The electron affinity of rubidium is 47 kJ/mol. Strontium's electron affinity is 5.0 kJ/mol.